Simulation summary

We ran r2SCAN on CuNiSe2 in Pc and found that its quadrupole coupling size (Ni) is 14.7 MHz and its highest NQR line (Ni) is 7.43 MHz.
We ran TM on tetragonal Sc₂ZrIn in P4/mmm, No. 123 and found that its calculated band gap is 0.00 eV.
When orthorhombic Hf₂PtZn in Amm2, No. 38 is calculated with r2SCAN, the bulk modulus is 154 GPa.
When rhombohedral LiF₃ in R3̄m, No. 166 is calculated with HSE06, the calculated band gap is 4.71 eV.
We ran Boltzmann equation in PET-OMat, on a structure that the potential relaxed and DFT didn't on tetragonal TlPb₂Ni₂V₃O₁₂ in I4₁/acd, No. 142 (temperature: 300) and found that its share of the lattice thermal conductivity that is tunnelling between modes at 300 K by the Boltzmann equation in a learned potential is 56.56 %, its share of the heat-carrying phonons' scattering that is by four-phonon collisions at 300 K by the Boltzmann equation in a learned potential is 17.1 %, its free path beyond which half of the heat is carried at 300 K by the Boltzmann equation in a learned potential is 3.4 nm, its lattice thermal conductivity along a at 300 K by the Boltzmann equation in a learned potential is 0.93 W/(m K), its lattice thermal conductivity along b at 300 K by the Boltzmann equation in a learned potential is 0.93 W/(m K) and its lattice thermal conductivity along c at 300 K by the Boltzmann equation in a learned potential is 0.71 W/(m K).
When orthorhombic Fr₂PtPo₂ in Immm, No. 71 is calculated with r²SCAN shifted to the HSE06 gap + spin-orbit coupling, the refractive index at long wavelengths is 2.89, the electronic permittivity is 8.36, the refractive index at 589 nm is 3.20, the birefringence at long wavelengths is 0.950, the birefringence at 589 nm is 1.274 and the onset of direct absorption at 1 per μm is 1.41 eV.
We ran r2SCAN on B substituting for Ga (site 6 of 6) in In2Ga6P7As in R3m (1 in 18) and found that its lattice constant a is 3.924 Å, its lattice constant c is 77.29 Å, its mean distance from the doped site to its 4 nearest neighbours is 2.099 Å and its change in volume per atom is -1.942 %.
We ran r2SCAN on rhombohedral PbZrO₃ in R3̄c, No. 167 and found that its mean Bader charge (Pb) is 1.39 e, its mean Bader charge (Zr) is 2.67 e and its mean Bader charge (O) is -1.35 e.
When a N-on-O substitution neighboring a Ge-on-La substitution in hexagonal La₂O₃ is calculated with HSE06 (remark: Ge_La–N_O(+8) may not be converged; Ge_La–N_O(+6) may not be converged), the transition level above valence band (+8/+6) is 0.39 eV and the transition level below conduction band (+8/+6) is 4.91 eV.
When monoclinic Bi₂MgO₂F₄ in P2₁/c, No. 14 (wavelength: 248, thickness: 2000, diameter: 80, bias: 5, gap: HSE06, bands: semilocal) is calculated with a photodiode's simulation (drift-diffusion, with HSE06's gap and AMSET on r²SCAN's bands), the photodiode bandwidth is 0.76 GHz, the quantum efficiency at 248 nm is 99 %, the bandwidth-efficiency product is 0.75 GHz and the saturation current density is 256.0 A/cm².
When monoclinic InGa₂MoO₆ in C2/c, No. 15 is calculated with r²SCAN+U, the calculated least direct gap is 1.90 eV.
We ran r2SCAN on YBiO4 in P2/c and found that its density is 7.61 g/cm³, its energy above competing phases is -7 meV/atom and its cohesive energy is 5.14 eV/atom.
We ran r2SCAN on monoclinic Cu₂HgSnSe₃S in Cm, No. 8 and found that its bulk modulus is 62 GPa.
When monoclinic TlFeCrS₃ in P2₁/m, No. 11 is calculated with r2SCAN, the nearest neighbours (Fe–S) is 2.26 Å, the nearest neighbours (Cr–S) is 2.37 Å and the nearest neighbours (Tl–S) is 3.11 Å.
We ran r2SCAN on a-Fe₀.₇B₀.₁₈P₀.₀₇Ta₀.₀₅ (remark: a learned potential made the glass) and found that its density is 7.951 g/cm³, its mean coordination is 12.075, its mean bond length is 2.499 Å and its formation energy is -0.059 eV/atom.
When Sr2Pd4InSn3 in P-4m2 is calculated with r2SCAN, the electrons per atom (filled shells, Pd 4d) is 9.4, the band centre from the Fermi level (filled shells, Pd 4d) is -3.22 eV, the electrons per atom (filled shells, In 5s) is 1.3, the band centre from the Fermi level (filled shells, In 5s) is -5.60 eV, the electrons per atom (filled shells, In 5p) is 2.2 and the band centre from the Fermi level (filled shells, In 5p) is -2.75 eV.
We ran r2SCAN on the (101̄) face of monoclinic Ca₂ScRuO₆ in P2₁/c, No. 14 (top layer O, then O and O) and found that its outer atoms move out from slab middle (O) is -0.24 Å.
When monoclinic K₅Na₂LiSi₈ in P2₁, No. 4 is calculated with r2SCAN, the volume is 28.8 Å³ per atom.
We ran r2SCAN on tetragonal Ca₅As₃F in I4/mcm, No. 140 and found that its gap slope with pressure is -35.1 meV/GPa, its calculated gap slope with log volume is 1.78 eV, its calculated least direct gap slope with log volume is -1.61 eV and its hydrostatic bulk modulus is 50.5 GPa.
When tetragonal K₂AgSnBr₆ in I4/m, No. 87 is calculated with r²SCAN+rVV10, the unscreened plasma energy of free electrons is 2.03 eV, the least unscreened plasma energy over polarisations is 1.93 eV, the lowest plasmon is 0.98 eV, the interband onset is 1.56 eV, the width of clear window above plasmon is 0.58 eV and the sunlight absorbed by an opaque piece is 82 %.
When trigonal Ba₃LaTa₂O₉ in P3̄m1, No. 164 is calculated with r2SCAN, the interband ε2 (0.5 eV) is 0.81, the interband ε2 (0.75 eV) is 0.22, the interband ε2 (1 eV) is 0.54, the interband ε2 (1.25 eV) is 1.4, the interband ε2 (1.5 eV) is 1.0 and the interband ε2 (2 eV) is 0.23.
We ran r2SCAN on orthorhombic Zn₄SiN₄ in Pbca, No. 61 and found that its density is 5.53 g/cm³, its energy above competing phases is 30 meV/atom and its cohesive energy is 3.72 eV/atom.
We ran r2SCAN on hexagonal ZrIr₆Si₄ in P6̄m2, No. 187 and found that its states at the Fermi level is 0.45 per eV per atom.
We ran HSE06 on monoclinic Cd₅ZnO₆ in C2/m, No. 12 and found that its calculated band gap is 1.02 eV. In experiments on Cd5ZnO6 (alloy, Fm-3m), the optical gap is 2.88 eV (film, optical absorption).
When rhombohedral Ca₇NiIr₂O₁₂ in R32, No. 155 is calculated with r²SCAN+U, the rms displacement along one axis at 298 K (Ca) is 0.082 Å, the rms displacement along one axis at 298 K (Ni) is 0.094 Å, the rms displacement along one axis at 298 K (Ir) is 0.058 Å and the rms displacement along one axis at 298 K (O) is 0.092 Å.
When monoclinic Ni₂IrTe₆ in C2/m, No. 12 is calculated with r²SCAN+rVV10, the bulk modulus is 55 GPa.
We ran r2SCAN on Ho2Ni12P7 in P-6 and found that its states at the Fermi level per eV per atom of its element (Ho 5d) is 0.40, its states at the Fermi level per eV per atom of its element (Ni 3d) is 0.54 and its states at the Fermi level per eV per atom of its element (P 3p) is 0.28.
We ran r2SCAN on horváthite-(Y) (NaY(CO₃)F₂) and found that its field gradient Vzz (Na) is -0.97 ×10²¹ V/m², its field gradient's asymmetry (Na) is 0.93, its quadrupole coupling size (Na) is 2.43 MHz, its highest NQR line (Na) is 1.38 MHz, its field gradient Vzz (Y) is 2.81 ×10²¹ V/m² and its field gradient's asymmetry (Y) is 0.01.
We ran r2SCAN on O in place of As at the interface of TiN(001) on In0.5Ga0.5As(001) (1.44×10¹⁴ per cm²) (remark: an idealized interface; this method failed its lab check on Si and Ge) and found that its energy relative to the main interface site (in place of As, in the interior of In0.5Ga0.5As) is 1.63 eV, its energy relative to the main interface site (in place of As, in the seventh atomic layer of In0.5Ga0.5As) is 1.54 eV, its energy relative to the main interface site (in place of As, in the third atomic layer of In0.5Ga0.5As) is 0.92 eV and its energy relative to the main interface site (in place of As, in the first atomic layer of In0.5Ga0.5As) is 0.00 eV.
We ran HSE06 on monoclinic K₂CuGa₃Se₆ in C2/c, No. 15 (geometry optimized at the r²SCAN+rVV10 level) and found that its calculated least direct gap is 2.41 eV.
When C on O's site next to a vacancy of O in bixbyite In2O3 in Ia-3 is calculated with HSE06 (remark: C_O–v_O(+6) may not be converged; C_O(+6) may not be converged), the binding energy (positive if they attract) (Fermi level at mid-gap) is -1.66 eV.
We ran BEEF-vdW on hexagonal Ti₃FeIrGa₃ in P6̄, No. 174 and found that its formation energy is -0.51 eV per atom.